Simulation summary

According to r2SCAN+rVV10, tetragonal AgGaTe2 (space group P-4m2, no. 115) has an elastic constant C11 of 76.2 GPa, an elastic constant C12 of 26.5 GPa, an elastic constant C13 of 42.1 GPa, an elastic constant C33 of 68.4 GPa, an elastic constant C44 of 20.6 GPa and an elastic constant C66 of 8.9 GPa.

According to HSE06, triclinic CNS2F5 (space group P-1, no. 2) has a calculated E_g of 4.45 eV.

At the r2SCAN with HSE06 band edges level, Mg at the Al position in orthorhombic Ga3Al2P3S3 (space group Pmm2, no. 25) (in the growth that favours it most) (remark: further charges may be stable) shows a defect formation energy ΔH_D,q (q = 0, E_F = E_V) of 1.34 eV and a defect formation energy ΔH_D,q (q = -1, E_F = E_V) of 2.23 eV.

According to r2SCAN+rVV10, hexagonal MoS2(0001) covered by BP(111)B has a work of separation W_sep of 0.525 J m⁻², a shortest interfacial contact distance of 1.97 Å and an interfacial dipole energy of 0.511 eV.

According to r2SCAN, BaNi2Ga3 (space group Cmcm) has an average volume per atom of 17.7 Å3/atom.

At the r2SCAN+rVV10 level, W5Si3(110) covered by WN(0001) shows a work of separation W_sep of 6.26 J m⁻², a shortest interfacial contact distance of 2.53 Å and a Φ(film) − Φ(substrate) of 0.67 eV.

According to HSE06, tetragonal HoOCl (space group P4/nmm, no. 129) (remark: without spin-orbit coupling) has a smallest HSE06 direct gap between the first and second conduction bands near the band edge (up to 5 eV) of 0.15 eV.

At the r2SCAN level, the (1 0 0) orthorhombic Y12MnCo4Pb surface (space group Immm, no. 71) shows an E_vac − E_F of 2.96 eV.

At the r2SCAN+rVV10 level, rhombohedral MgAl2Se2S2 (space group R-3m, no. 166) (at 300 K) shows a median speed of heat-carrying phonons along the lowest-κ direction of 1.7 km s⁻¹ and a median τ of heat-carrying phonons along the direction of lowest κ of 69 ps.

At the r2SCAN+rVV10 level, orthorhombic K6GaP5 (space group Pmmn, no. 59) shows an average volume per atom of 28.6 Å3/atom.

According to r2SCAN, the (1 0 0) tetragonal NbPd3Zn2 surface (space group P4/mmm, no. 123) (outermost layer a half-occupied layer of NbZn2, subsurface 3 Pd) has an outward relaxation of surface Nb atoms relative to the slab center of -0.19 Å and an outward relaxation of surface Zn atoms relative to the slab center of -0.07 Å.

According to HSE06 + SOC, electrons in BiCu2AlSe4 (space group I-42m) has a max. power factor/τ (Seebeck magnitude ≥ 100 μV/K, T = 600 K) of 11 ×10¹⁰ W/(m K² s).

At the r2SCAN with HSE06 band edges level, the H interstitial in cubic Cu6TaNbSe8 (space group F-43m, no. 216) shows a N_unpaired (q = +1) of 0.00, a N_unpaired (q = 0) of 1 and a N_unpaired (q = -1) of 0.00.

At the r2SCAN+rVV10 level, monoclinic TaOBr3 (space group C2/m, no. 12) shows a distance to the convex hull of 0.0 meV per atom, an E_coh of 4.78 eV atom⁻¹, a mass per unit volume of 5.62 g cm⁻³ and a ΔH_f (incl. SOC) of -1.647 eV atom⁻¹.

At the r2SCAN shifted to the HSE06 gap + SOC level, tetragonal Tl2PbBr2F2 (space group I4/mmm, no. 139) shows a n_⊥c (λ = 589 nm) of 2.21 and a refractive index for 589 nm light polarised parallel to the c-axis of 2.49.

At the HSE06 with spin-orbit coupling level, hexagonal KCuTe (space group P63/mmc, no. 194) shows a HSE06 direct–fundamental gap difference including SOC of 0.00 eV and a HSE06 energy gap without minus with spin-orbit interaction of 0.18 eV.

At the r2SCAN level, the Ni interstitial in triclinic CaGd4O7 (space group P-1, no. 2) shows a binding energy E_b of one inserted Ni atom of -3.39 eV, a partial atomic volume of a single added Ni atom of 8.2 Å³ and a change in total cell magnetisation on addition of one nickel atom of 0.00 μB.

At the HSEsol level, CePt (space group Cmcm) shows a formation enthalpy of -1.27 eV atom⁻¹. Experimentally, it has a formation enthalpy of -207.6 kJ/mol (298 K, high temperature calorimetry).

According to r2SCAN + SOC, holes in BiInS (space group C2/m) (remark: The undoped crystal's own electrons and holes change the coefficient by 10 μV/K or more up to 10¹⁹ per cm³ at 600 K and up to 10¹⁹ at 900 K, and the second set's often at heavier doping and lower temperature too. Those values hang on the gap, and on giving electrons and holes the same relaxation time. r2SCAN usually makes a gap too narrow. HSE06 gives these bands a gap of 0.41 eV) has a thermopower at 600 K for a doping level of 1e+18 cm⁻³ of 116 μV/K, a thermopower at 600 K for a doping level of 1e+19 cm⁻³ of 342 μV/K, a thermopower at 600 K for a doping level of 1e+20 cm⁻³ of 179 μV/K and a thermopower at 600 K for a doping level of 1e+21 cm⁻³ of 35 μV/K.

According to PET-OMat-S (machine-learned potential), rhombohedral W3Ti2Si2C7 (space group R3m, no. 160) has a lowest optical-branch frequency at the BZ center (negative for an imaginary mode) of 28.36 cm⁻¹.

At the r2SCAN level, cubic MnFeCoGe (space group F-43m, no. 216) shows a formation enthalpy of -0.05 eV atom⁻¹.

At the PBEsol level, Mg2IrAl2 (space group P4/nmm) shows a mass per unit volume of 4.73 g cm⁻³, an E_hull (compound itself excluded from the hull) of 286 meV per atom and a density of states at the Fermi energy of 0.74 per eV per atom.

According to r2SCAN, orthorhombic BiRu2O7 (space group I212121, no. 24) has an average atomic basin volume of bismuth from Bader analysis of 16.0 Å³, an average atomic basin volume of ruthenium from Bader analysis of 9.8 Å³ and an average atomic basin volume of oxygen from Bader analysis of 13.5 Å³.

At the r2SCAN level, BaHfN2 (space group P4/nmm) shows a net magnetization of 0.00 Bohr magnetons per atom.

At the r2SCAN+rVV10 level, Ca3AuSb (space group P21/m) shows a bare plasma frequency ω_pl of 2.02 eV, an rms electron group velocity at E_F of 3.67 ×10⁵ m/s, a λ × ρ_0 of 49.5 ×10⁻¹⁶ Ω m², a ħω_p,min of 1.41 eV, a maximum plasma frequency of 2.79 eV and a best-axis ρλ of 30.2 ×10⁻¹⁶ Ω m².

According to r2SCAN+U, monoclinic Ba2CeTaO6 (space group C2/m, no. 12) has a μ_0M of 0.073 T.

At the r2SCAN level, the (1 0 0) orthorhombic ordered Mg0.5Cd0.5 surface (space group Pmma, no. 51) shows a γ_surf of 0.58 J m⁻².

At the TM level, cubic Cu3TaSe4 (space group P-43m, no. 215) (on the lattice of Cu3AsSe4) shows a calculated E_g of 0.43 eV. As measured, unstrained Cu3TaSe4 (P-43m) has a band gap of 2.43 eV (powder, optical absorption).

At the r2SCAN level, the (10-10) rhombohedral BaNi6Cr6GeO18 surface (space group R-3, no. 148) shows a γ_surf of 1.74 J m⁻².

At the r2SCAN+U level, trigonal CaBiPuO6 (space group P-31c, no. 163) shows a Bi 6s electron count per atom (filled states) of 1.8, a centroid of the occupied Bi 6s PDOS (E_VBM = 0) of -7.15 eV, a Bi 6p electron count per atom (filled states) of 1.2, a centroid of the occupied Bi 6p PDOS (E_VBM = 0) of -3.47 eV, a Pu 6d electron count per atom (filled states) of 1.6 and a centroid of the occupied Pu 6d PDOS (E_VBM = 0) of -3.42 eV.

At the r2SCAN+rVV10 level, monoclinic Hg2SiF5 (space group Cm, no. 8) shows a reflectance at 450 nm of 36 %, a reflectance at 550 nm of 37 %, a reflectance at 633 nm of 37 % and a reflectance at 650 nm of 37 %.

According to r2SCAN, EuMg2Si2 (space group I4/mmm) has an imaginary part of the dielectric constant due to interband transitions at 0.5 eV of 41, an imaginary part of the dielectric constant due to interband transitions at 0.75 eV of 24, an imaginary part of the dielectric constant due to interband transitions at 1 eV of 15, an imaginary part of the dielectric constant due to interband transitions at 1.25 eV of 9.9, an imaginary part of the dielectric constant due to interband transitions at 1.5 eV of 10 and an imaginary part of the dielectric constant due to interband transitions at 2 eV of 15.